Simulation summary

r2SCAN+U+rVV10 gives RuMnBr5 [P1] a volume of 27 Å³/atom.
Experimentally, PbTlPS4 (Pnma) has a volume of 25.05 Å³/atom (293 K, diffraction). r2SCAN+rVV10 predicts that PbTlPS4 [Pnma] has a volume of 25 Å³/atom.
r2SCAN+rVV10 predicts that SnCsICl2 [P4/mbm] has a volume of 37 Å³/atom.
PBE gives cesium trichlorotitanate(III) (CsTiCl3) [P-6m2] a volume of 29 Å³/atom.
r2SCAN+rVV10 predicts that IrLu2H3 [Immm] has a volume of 12 Å³/atom.
When InN (P63mc) is measured, the volume is 15.39 Å³/atom (diffraction). r²SCAN predicts that rock salt indium mononitride has a volume of 13 Å³/atom.
MACE-MPA-0 (machine-learned potential) gives Ru4PbSi3 [R3] a volume of 15 Å³/atom.
Experiment gives LiBr (Fm-3m) a volume of 20.81 Å³/atom (diffraction). PBE predicts that B1 lithium bromide has a volume of 21 Å³/atom.
PBE predicts that magnesium germanium diarsenide (MgGeAs2) [P3m1] has a volume of 26 Å³/atom.
PBE predicts that HgCs2Se [Fm-3m] has a volume of 42 Å³/atom.
r²SCAN gives YCdAl2 [P4/mmm] a volume of 21 Å³/atom.
r2SCANh predicts that GaNa3GeO5 [P21/c] has a volume of 13 Å³/atom.
SevenNet-0 (machine-learned potential) gives CuPTe2 [P-4m2] a volume of 26 Å³/atom.
r²SCAN gives CrYSe3 [Pnma] a volume of 22 Å³/atom.
In experiments on GdPt2 (Fd-3m), the volume is 18.54 Å³/atom (diffraction). r²SCAN gives GdPt2 [I41/amd] a volume of 21 Å³/atom.
revPBE+D3(BJ) gives Ca2SO [P4/mmm] a volume of 18 Å³/atom.
HSE06+D3 predicts that ScHTeS [Cmc21] has a volume of 24 Å³/atom.
r²SCAN gives Co2Lu3LiC3 [Cccm] (non-spin-polarized) a volume of 14 Å³/atom.
r2SCAN+rVV10 predicts that PdK2Br5 [P4/mcc] has a volume of 33 Å³/atom.
PBEsol gives AlGaInN3 [P3m1] (biaxial ε∥ = -2.4%, (0001) plane) a volume of 12 Å³/atom.
r²SCAN gives MgCo2AlSe4 [I-4] a volume of 23 Å³/atom.
r2SCAN+U gives ScMn4Ca4O11 [P1] a volume of 12 Å³/atom.
r2SCAN+rVV10 predicts that Bi2MnO3F3 [P21] has a volume of 13 Å³/atom.
Experiment gives unstrained BAsO4 (I-4) a volume of 11.26 Å³/atom (diffraction). MACE-MPA-0 (machine-learned potential) gives cristobalite-type boron arsenate [I-4] (biaxial ε∥ = +0.5%, (001) plane) a volume of 12 Å³/atom.
r2SCAN+U predicts that Ni2OF3 [Amm2] has a volume of 11 Å³/atom.
rev-vdW-DF2 predicts that NeIn [P-3m1] has a volume of 27 Å³/atom.
r²SCAN predicts that NbScB4 [Cmcm] has a volume of 9 Å³/atom.
r2SCAN+D4 gives LiTiN3 [R-3m] a volume of 10 Å³/atom.
BEEF-vdW predicts that BaGd3Pt4 [Pmmn] has a volume of 25 Å³/atom.
r2SCAN+rVV10 gives CrCsS2 [Immm] a volume of 29 Å³/atom.
LAK predicts that YAu2Sn [Fm-3m] has a volume of 23 Å³/atom.
r2SCAN+rVV10 predicts that lanthanum gadolinium oxide (LaGdO3) [P3m1] has a volume of 15 Å³/atom.